[experimental] FeTe (P4/nmm, 4 atoms per cell, 300 K, powder XRD): unit-cell volume = 91.76 Å³, or 22.94 Å³ per atom
[experimental] LiInCr4O8 (cubic breathing pyrochlore spinel, F-43m, 56 atoms per cell): unit-cell volume = 597.1 Å³, or 10.66 Å³ per atom